[DFT-r2SCAN] tetragonal ErBi2O4Br [P4/mmm, no. 123], at a temperature of 600 K: phonon thermal conductivity along the a axis = 4.3 W/(m·K), lattice contribution to the b-axis thermal conductivity = 4.3 W/(m·K), lattice thermal conductivity along [001] = 0.77 W/(m·K)
[r2SCAN+U] tetragonal vanadium oxide (VO2) [I4/m, no. 87], at a temperature of 300 K: phonon thermal conductivity = 12 W/(m·K), lattice thermal conductivity κ_l in the absence of isotopic disorder = 12 W/(m·K), lattice thermal conductivity of a polycrystal with 100 nm grains = 6.9 W/(m·K), lattice thermal diffusivity = 5.0 mm²/s, constant-volume heat capacity = 2.49 MJ/(m³ K), heat-capacity-weighted anharmonic phonon linewidth as a percentage of frequency = 2.2 [expt.: VO2 (P21/c): thermal conductivity = 3.5 W/(m K) (polycrystal, 99% dense, 295 K, laser flash)]
[DFT-r2SCAN] tetragonal Ti-Pt-In-Bi compound Ti2Pt2InBi [I-42d, no. 122], at a temperature of 600 K: phonon thermal conductivity along the a axis = 4.1 W/(m·K), lattice contribution to the b-axis thermal conductivity = 4.1 W/(m·K), lattice thermal conductivity along [001] = 3.8 W/(m·K)
[r2SCAN+rVV10] rhombohedral ZnInAsSe [R3m, no. 160], at a temperature of 600 K: phonon thermal conductivity = 4.3 W/(m·K), lattice thermal conductivity κ_l in the absence of isotopic disorder = 4.3 W/(m·K), lattice thermal conductivity of a polycrystal with 100 nm grains = 2.7 W/(m·K), lattice thermal diffusivity = 2.7 mm²/s, constant-volume heat capacity = 1.60 MJ/(m³ K), heat-capacity-weighted anharmonic phonon linewidth as a percentage of frequency = 3.9
[r2SCAN+rVV10] defect chalcopyrite ZnAl2Te4, at a temperature of 300 K: phonon thermal conductivity along the a axis = 6.1 W/(m·K), lattice contribution to the b-axis thermal conductivity = 6.1 W/(m·K), lattice thermal conductivity along [001] = 6.5 W/(m·K)
[r2SCAN+rVV10] orthorhombic SiTe [Cmc2_1, no. 36], at a temperature of 300 K: phonon thermal conductivity along the a axis = 13 W/(m·K), lattice contribution to the b-axis thermal conductivity = 1.6 W/(m·K), lattice thermal conductivity along [001] = 14 W/(m·K)
[DFT-r2SCAN] GdO2 [C2/m], at 300 K: phonon thermal conductivity = 12 W/(m·K), lattice thermal conductivity κ_l in the absence of isotopic disorder = 12 W/(m·K), lattice thermal conductivity of a polycrystal with 100 nm grains = 7.3 W/(m·K), lattice thermal diffusivity = 4.8 mm²/s, constant-volume heat capacity = 2.50 MJ/(m³ K), heat-capacity-weighted anharmonic phonon linewidth as a percentage of frequency = 1.6
[DFT-r2SCAN] triclinic calcium tungsten nitride (Ca2WN3) [P-1, no. 2], at a temperature of 300 K: phonon thermal conductivity = 3.1 W/(m·K), lattice thermal conductivity κ_l in the absence of isotopic disorder = 3.2 W/(m·K), lattice thermal conductivity of a polycrystal with 100 nm grains = 2.4 W/(m·K), lattice thermal diffusivity = 1.5 mm²/s, constant-volume heat capacity = 2.15 MJ/(m³ K), heat-capacity-weighted anharmonic phonon linewidth as a percentage of frequency = 3.3
[r2SCAN+U] trigonal CoInTeO6 [P312, no. 149], at a temperature of 600 K: phonon thermal conductivity along the a axis = 9.7 W/(m·K), lattice contribution to the b-axis thermal conductivity = 9.7 W/(m·K), lattice thermal conductivity along [001] = 7.8 W/(m·K)
[r2SCAN+U] monoclinic W(PO4)F [C2/c, no. 15], at a temperature of 300 K: phonon thermal conductivity = 3.6 W/(m·K), lattice thermal conductivity κ_l in the absence of isotopic disorder = 3.6 W/(m·K), lattice thermal conductivity of a polycrystal with 100 nm grains = 2.9 W/(m·K), lattice thermal diffusivity = 1.7 mm²/s, constant-volume heat capacity = 2.08 MJ/(m³ K), heat-capacity-weighted anharmonic phonon linewidth as a percentage of frequency = 2.4
[DFT-r2SCAN] rhombohedral ordered Mg0.75Zn0.25O [R-3m, no. 166], at a temperature of 600 K: phonon thermal conductivity along the a axis = 7.4 W/(m·K), lattice contribution to the b-axis thermal conductivity = 7.4 W/(m·K), lattice thermal conductivity along [001] = 4.5 W/(m·K)
[r2SCAN+rVV10] orthorhombic ScOBr [Pmmn, no. 59], at a temperature of 300 K: phonon thermal conductivity = 6.1 W/(m·K), lattice thermal conductivity κ_l in the absence of isotopic disorder = 6.1 W/(m·K), lattice thermal conductivity of a polycrystal with 100 nm grains = 4.9 W/(m·K), lattice thermal diffusivity = 3.5 mm²/s, constant-volume heat capacity = 1.73 MJ/(m³ K), heat-capacity-weighted anharmonic phonon linewidth as a percentage of frequency = 2.7
[DFT-r2SCAN] monoclinic molybdenum oxide (MoO3) [Pc, no. 7], at a temperature of 600 K: phonon thermal conductivity = 2.6 W/(m·K), lattice thermal conductivity κ_l in the absence of isotopic disorder = 2.6 W/(m·K), lattice thermal conductivity of a polycrystal with 100 nm grains = 2.4 W/(m·K), lattice thermal diffusivity = 0.93 mm²/s, constant-volume heat capacity = 2.75 MJ/(m³ K), heat-capacity-weighted anharmonic phonon linewidth as a percentage of frequency = 4.5
[r2SCAN+rVV10] Sc2Te3 [C2/m], at 300 K: phonon thermal conductivity = 3.7 W/(m·K), lattice thermal conductivity κ_l in the absence of isotopic disorder = 3.8 W/(m·K), lattice thermal conductivity of a polycrystal with 100 nm grains = 2.3 W/(m·K), lattice thermal diffusivity = 2.8 mm²/s, constant-volume heat capacity = 1.34 MJ/(m³ K), heat-capacity-weighted anharmonic phonon linewidth as a percentage of frequency = 1.5
[DFT-r2SCAN] triclinic CsH3P2O6 [P-1, no. 2], at a temperature of 300 K: phonon thermal conductivity = 1.0 W/(m·K), lattice thermal conductivity κ_l in the absence of isotopic disorder = 1.0 W/(m·K), lattice thermal conductivity of a polycrystal with 100 nm grains = 0.98 W/(m·K), lattice thermal diffusivity = 0.64 mm²/s, constant-volume heat capacity = 1.59 MJ/(m³ K), heat-capacity-weighted anharmonic phonon linewidth as a percentage of frequency = 7.2
[r2SCAN+U] NiSn(PO4)2 [P21/m], at 600 K: phonon thermal conductivity = 3.6 W/(m·K), lattice thermal conductivity κ_l in the absence of isotopic disorder = 3.6 W/(m·K), lattice thermal conductivity of a polycrystal with 100 nm grains = 2.7 W/(m·K), lattice thermal diffusivity = 1.2 mm²/s, constant-volume heat capacity = 3.09 MJ/(m³ K), heat-capacity-weighted anharmonic phonon linewidth as a percentage of frequency = 3.2
[r2SCAN+U] trigonal ZnMnTeO6 [P-31c, no. 163], at a temperature of 600 K: phonon thermal conductivity = 4.0 W/(m·K), lattice thermal conductivity κ_l in the absence of isotopic disorder = 4.0 W/(m·K), lattice thermal conductivity of a polycrystal with 100 nm grains = 3.2 W/(m·K), lattice thermal diffusivity = 1.1 mm²/s, constant-volume heat capacity = 3.52 MJ/(m³ K), heat-capacity-weighted anharmonic phonon linewidth as a percentage of frequency = 3.1
[r2SCAN+rVV10] orthorhombic RbEuSiS4 [P2_12_12_1, no. 19], at a temperature of 600 K: phonon thermal conductivity along the a axis = 0.51 W/(m·K), lattice contribution to the b-axis thermal conductivity = 0.58 W/(m·K), lattice thermal conductivity along [001] = 0.27 W/(m·K)
[r2SCAN+rVV10] 4H-SnS2 [P63mc], at 300 K: phonon thermal conductivity along the a axis = 16 W/(m·K), lattice contribution to the b-axis thermal conductivity = 16 W/(m·K), lattice thermal conductivity along [001] = 1.9 W/(m·K) [expt.: SnS2 (P-3m1): thermal conductivity = 3.45 W/(m K) (nanostructure, 16 nm, in the basal plane, 295 K, microfabricated thermoelectric measurement platform)]
[DFT-r2SCAN] orthorhombic silver platinum rhodium oxide (AgPtRhO4) [Imma, no. 74], at a temperature of 300 K: phonon thermal conductivity along the a axis = 6.9 W/(m·K), lattice contribution to the b-axis thermal conductivity = 6.8 W/(m·K), lattice thermal conductivity along [001] = 5.9 W/(m·K)
[DFT-r2SCAN] orthorhombic lithium dysprosium oxide (LiDyO2) [Pnma, no. 62], at a temperature of 300 K: phonon thermal conductivity along the a axis = 6.5 W/(m·K), lattice contribution to the b-axis thermal conductivity = 7.2 W/(m·K), lattice thermal conductivity along [001] = 4.7 W/(m·K)
[r2SCAN+rVV10] monoclinic MgGeF4 [C2, no. 5], at a temperature of 300 K: phonon thermal conductivity = 1.7 W/(m·K), lattice thermal conductivity κ_l in the absence of isotopic disorder = 1.7 W/(m·K), lattice thermal conductivity of a polycrystal with 100 nm grains = 1.5 W/(m·K), lattice thermal diffusivity = 0.67 mm²/s, constant-volume heat capacity = 2.54 MJ/(m³ K), heat-capacity-weighted anharmonic phonon linewidth as a percentage of frequency = 3.9
[DFT-r2SCAN] trigonal Sc2O2S [P-3m1, no. 164], at a temperature of 600 K: phonon thermal conductivity = 6.8 W/(m·K), lattice thermal conductivity κ_l in the absence of isotopic disorder = 6.9 W/(m·K), lattice thermal conductivity of a polycrystal with 100 nm grains = 5.6 W/(m·K), lattice thermal diffusivity = 2.4 mm²/s, constant-volume heat capacity = 2.89 MJ/(m³ K), heat-capacity-weighted anharmonic phonon linewidth as a percentage of frequency = 2.8
[r2SCAN+U] orthorhombic magnesium nickel cobalt oxide (Mg14NiCoO16) [Pmmm, no. 47], at a temperature of 300 K: phonon thermal conductivity = 33 W/(m·K), lattice thermal conductivity κ_l in the absence of isotopic disorder = 35 W/(m·K), lattice thermal conductivity of a polycrystal with 100 nm grains = 14 W/(m·K), lattice thermal diffusivity = 10 mm²/s, constant-volume heat capacity = 3.32 MJ/(m³ K), heat-capacity-weighted anharmonic phonon linewidth as a percentage of frequency = 0.79
[DFT-r2SCAN] monoclinic CaGeSiO5 [C2/c, no. 15], at a temperature of 600 K: phonon thermal conductivity along the a axis = 3.5 W/(m·K), lattice contribution to the b-axis thermal conductivity = 4.1 W/(m·K), lattice thermal conductivity along [001] = 3.6 W/(m·K)
[r2SCAN+U+rVV10] alpha-VO(SO4) [P4/n, no. 85], at a temperature of 600 K: phonon thermal conductivity along the a axis = 8.1 W/(m·K), lattice contribution to the b-axis thermal conductivity = 8.1 W/(m·K), lattice thermal conductivity along [001] = 2.9 W/(m·K)
[r2SCAN+rVV10] monoclinic GeSb4S7 [P2_1/m, no. 11], at a temperature of 300 K: phonon thermal conductivity = 1.4 W/(m·K), lattice thermal conductivity κ_l in the absence of isotopic disorder = 1.4 W/(m·K), lattice thermal conductivity of a polycrystal with 100 nm grains = 1.2 W/(m·K), lattice thermal diffusivity = 0.88 mm²/s, constant-volume heat capacity = 1.59 MJ/(m³ K), heat-capacity-weighted anharmonic phonon linewidth as a percentage of frequency = 5.9
[DFT-r2SCAN] wurtzite AlN, at a temperature of 600 K: phonon thermal conductivity = 130 W/(m·K), lattice thermal conductivity κ_l in the absence of isotopic disorder = 130 W/(m·K), lattice thermal conductivity of a polycrystal with 100 nm grains = 64 W/(m·K), lattice thermal diffusivity = 37 mm²/s, constant-volume heat capacity = 3.44 MJ/(m³ K), heat-capacity-weighted anharmonic phonon linewidth as a percentage of frequency = 0.49
[DFT-r2SCAN] monoclinic Cs3VO(CO3)(O2)2 [Cm, no. 8], at a temperature of 300 K: phonon thermal conductivity = 0.61 W/(m·K), lattice thermal conductivity κ_l in the absence of isotopic disorder = 0.61 W/(m·K), lattice thermal diffusivity = 0.38 mm²/s, constant-volume heat capacity = 1.61 MJ/(m³ K)
[r2SCAN+U] tetragonal cobalt gallium aluminum oxide (CoGaAlO4) [P4_122, no. 91], at a temperature of 600 K: phonon thermal conductivity along the a axis = 8.4 W/(m·K), lattice contribution to the b-axis thermal conductivity = 8.4 W/(m·K), lattice thermal conductivity along [001] = 9.3 W/(m·K)
[r2SCAN+U] orthorhombic Li2NiO2, at a temperature of 300 K: phonon thermal conductivity = 35 W/(m·K), lattice thermal conductivity κ_l in the absence of isotopic disorder = 37 W/(m·K), lattice thermal conductivity of a polycrystal with 100 nm grains = 20 W/(m·K), lattice thermal diffusivity = 11 mm²/s, constant-volume heat capacity = 3.20 MJ/(m³ K), heat-capacity-weighted anharmonic phonon linewidth as a percentage of frequency = 1.2
[r2SCAN+U] triclinic MnIn(BO3)2 [P-1, no. 2], at a temperature of 300 K: phonon thermal conductivity = 12 W/(m·K), lattice thermal conductivity κ_l in the absence of isotopic disorder = 12 W/(m·K), lattice thermal conductivity of a polycrystal with 100 nm grains = 7.4 W/(m·K), lattice thermal diffusivity = 4.4 mm²/s, constant-volume heat capacity = 2.66 MJ/(m³ K), heat-capacity-weighted anharmonic phonon linewidth as a percentage of frequency = 1.2